{"compound": "triclinic Cu2 S2 Si1 Te2 Zn1", "space_group": "P1", "method": "HSE06+D3", "computed Eg [eV]": 2.25}
{"compound": "orthorhombic-I zirconium oxide", "space_group": "Pbca", "method": "GW (G0W0@r2SCAN)", "computed Eg [eV]": 5.72, "experiment": "ZrO2 (P21/c): band gap 5.5 eV"}
{"compound": "orthorhombic CuC2N3 (copper(I) dicyanamide)", "space_group": "Cmcm", "method": "DFT-LDA", "computed Eg [eV]": 1.66}
{"compound": "rhombohedral N9 P1", "space_group": "R-3", "method": "DSH", "computed Eg [eV]": 6.37}
{"compound": "tetragonal Ge1 Mn2 Se4", "space_group": "I-42m", "system": "(101) facet, 10.1 Å thick film", "method": "HSE06 hybrid DFT", "remark": "not the ground state", "computed Eg [eV]": 1.92}
{"compound": "trigonal Ba1 Ge1 O6 Pt1", "space_group": "P312", "method": "r2SCAN meta-GGA", "computed Eg [eV]": 0.09}
{"compound": "TaSi2C3", "space_group": "Cmc21", "system": "(110) surface, 14.8 Å film", "method": "r2SCAN+rVV10", "computed Eg [eV]": 0.00}
{"compound": "garnet-type Li3Sm3Te2O12", "method": "HSE06 hybrid DFT", "remark": "4f levels left out", "computed Eg [eV]": 5.46}
{"compound": "monoclinic Cu3 O4 Ru1", "space_group": "C2/m", "method": "r2SCANh", "computed Eg [eV]": 0.87}
{"compound": "tetragonal H5 K3 Ni1", "space_group": "P4/mbm", "method": "HSE06 hybrid DFT", "computed Eg [eV]": 3.96}
{"compound": "monoclinic Sb2S5 (diantimony pentasulfide)", "space_group": "P21", "method": "HSE06 hybrid DFT", "computed Eg [eV]": 1.63}
{"compound": "Mg2Ga2S5", "space_group": "P-3m1", "method": "HSE06 hybrid DFT", "computed Eg [eV]": 2.37}